Computed values

Compound	Space group	Theory	ΔHf [eV/atom]	measured
Cs2Rh2NiS4	Cm	DFT-r2SCAN	-0.86	-
tennantite (Cu12As4S13)	-	DFT-r2SCAN	-0.29	formation enthalpy = -674 kJ/mol, or -0.241 eV per atom (at 298 K, by electromotive force measurements)
Nb2Ni	I4/mcm	r2SCAN+rVV10	-0.17	-
Zr2CoNiSi2	C2/m	DFT-HSE06	-0.77	-